Computed values

DD-RSH-CAM gives HfSi3C4 (#115) (with the lattice vectors of TiSi3C4) a calculated bandgap of 1.40 eV.

LDA predicts that Mg2PdCu3 (#166) has a calculated bandgap of 0.00 eV.

BLYP+D3 gives SiP (#166) a calculated bandgap of 0.71 eV. Experiment gives SiP (Cmc21) a band gap of 1.71 eV.

TM predicts that ε-NbN (#194) (under an applied pressure of 1.5 GPa) has a calculated bandgap of 0.00 eV. Experiment gives NbN (δ, cubic, Fm-3m) at ambient pressure a band gap of 0 eV (a metal, no gap).

LDA predicts that MnCuF6 (#148) (remark: not the ground state; doubtful: the cell isn't fully relaxed) has a calculated bandgap of 0.00 eV.

HSE06 predicts that TiO(SO4) (#15) has a calculated bandgap of 4.31 eV.

r2SCAN predicts that In2AlGa5P6As2 (Pm) (on the lattice of In2AlGa5P6Sb2) has a calculated bandgap of 0.91 eV.

PBEsol predicts that a (100) film of Fe4Pd4Ni5 (about 9 Å thick (on the ordered crystal's own axes)) has a calculated bandgap of 0.00 eV.

r²SCAN+D4 gives the (110) surface of CdSiP2 chalcopyrite (slab thickness = 10.0 Å) a calculated bandgap of 1.25 eV. Experimentally, bulk CdSiP2 (I-42d) has a band gap of 2.2 eV.

HSE06 predicts that Ti2NbGe2 (#127) has a calculated bandgap of 0.00 eV.

TASK predicts that Be2PH (#26) has a calculated bandgap of 3.19 eV.

DSH predicts that In2ZrBr6 (#148) has a calculated bandgap of 3.41 eV.

HSE03 gives a (100) surface slab of PdAgF4 (approximately 11 Å in thickness, {110}-oriented with respect to the parent tetragonal axes) a calculated bandgap of 0.00 eV.

HSE06 predicts that La2Te5O13 (#2) has a calculated bandgap of 4.35 eV.

r²SCAN0 predicts that Ti2Ge5C7 (R3m) has a calculated bandgap of 2.20 eV.

r²SCAN+rVV10 gives LaPtSn (#187) ((11-20)-plane biaxial strain: -3.6%, cell clamped out of plane) a calculated bandgap of 0.00 eV.